DFT-PBEsol gives KHg2AlS4 (space group I222) (at 0.5 GPa) (remark: without LO-TO splitting) a highest zone-center phonon frequency of 434 cm-1.
DFT-r2SCAN predicts that AlB₂LaO₆ (space group R-3) (remark: without LO-TO splitting) has a highest zone-center phonon frequency of 1265 cm-1.
DFT-PBEsol gives LiSe (space group Cmce) (remark: without LO-TO splitting) a highest zone-center phonon frequency of 302 cm-1.
DFT-r2SCAN predicts that Cu₂MnSe₄Si (space group I-42m) ((001) in-plane biaxial strain of -0.8%) (remark: without LO-TO splitting) has a highest zone-center phonon frequency of 404 cm-1.
MACE-MPA-0 (machine-learned potential) gives ordered Ba₁.₅Ca₀.₅RhO₄ (space group P-3m1) (remark: without LO-TO splitting) a highest zone-center phonon frequency of 658 cm-1.
DFT-HSE06 predicts that BaLaO₆RuSr (space group R3) (under uniaxial strain of -1.5% in the [11-20] direction) (remark: not the ground state; without LO-TO splitting) has a highest zone-center phonon frequency of 751 cm-1.
Stillinger-Weber (force field) gives CdHg₂STe₂ (space group Cm) (remark: without LO-TO splitting) a highest zone-center phonon frequency of 332 cm-1.
PET-MAD-S 1.6 (machine-learned potential) predicts that P₃S₂Te₂ (space group C2/m) (remark: without LO-TO splitting) has a highest zone-center phonon frequency of 452 cm-1.
HISS predicts that ordered PbHf₀.₅Zr₀.₅O₃ (space group P1) (remark: without LO-TO splitting) has a highest zone-center phonon frequency of 811 cm-1.
MACE-MPA-0 (machine-learned potential) predicts that AlHO₅Te (space group C2/c) (remark: without LO-TO splitting) has a highest zone-center phonon frequency of 3634 cm-1.
PET-OMAD-S (machine-learned potential) gives Al₆LuY (space group P4/mmm) (remark: without LO-TO splitting) a highest zone-center phonon frequency of 287 cm-1.
DFT-r2SCAN gives Al₂Ca₃Te₆ (space group R3) ((0001) in-plane biaxial strain of -1%) (remark: doubtful: it relaxed to a cell whose proportions differ from the given one's by over 8%; without LO-TO splitting) a highest zone-center phonon frequency of 331 cm-1.
DFT-r2SCAN predicts that BrIn₂S₄Sc (space group C2/m) (at the lattice parameters of ScBi₂S₄Br) (remark: without LO-TO splitting) has a highest zone-center phonon frequency of 289 cm-1.
DFT-r2SCAN predicts that zirconium(IV) oxide (space group P4₂/nmc) (under uniaxial strain of -2% in the [001] direction) (remark: without LO-TO splitting) has a highest zone-center phonon frequency of 671 cm-1. As measured, unstrained ZrO2 (tetragonal, P42/nmc) has a highest zone-centre phonon of 648 cm⁻¹ (powder, Raman spectroscopy).
PET-OMAD-S (machine-learned potential) gives AgInMgPt (space group F-43m) (remark: without LO-TO splitting) a highest zone-center phonon frequency of 238 cm-1.
DFT-r2SCAN gives Sn2Ge3S2Te3 (space group Cm) (+1% uniaxial strain along [100], other dimensions held) (remark: without LO-TO splitting) a highest zone-center phonon frequency of 253 cm-1.
SevenNet-l3i5 (machine-learned potential) gives BCZr₂ (space group P4mm) (remark: without LO-TO splitting) a highest zone-center phonon frequency of 580 cm-1.
DFT-PBEsol predicts that CoTi₅Zn₄ (space group P4/mmm) (remark: without LO-TO splitting) has a highest zone-center phonon frequency of 294 cm-1.
MACE-MPA-0 (machine-learned potential) gives wolframite-type nickel(II) molybdate (remark: not the ground state; without LO-TO splitting) a highest zone-center phonon frequency of 799 cm-1. In the lab, NiMoO4 (P2/c) shows a highest zone-centre phonon of 852 cm⁻¹ (polycrystal, 295 K, Raman spectroscopy).
DFT-PBEsol gives UO3 (space group P212121) (+1.8% shear strain between [100] and [010]) (remark: without LO-TO splitting) a highest zone-center phonon frequency of 775 cm-1.
PET-MAD-S 1.6 (machine-learned potential) predicts that Pd₂V (space group Immm) (under uniaxial strain of -1.6% in the [001] direction) (remark: without LO-TO splitting) has a highest zone-center phonon frequency of 232 cm-1.
DFT-r2SCAN predicts that Al₅Sb₃Te₃ (space group Cm) (remark: without LO-TO splitting) has a highest zone-center phonon frequency of 343 cm-1.
DFT-r2SCAN predicts that Al₄GeS₇ (space group Pmn2₁) (remark: without LO-TO splitting) has a highest zone-center phonon frequency of 550 cm-1.
DFT-HSE06 gives Mo₄NbW (space group Cmmm) (remark: without LO-TO splitting) a highest zone-center phonon frequency of 290 cm-1.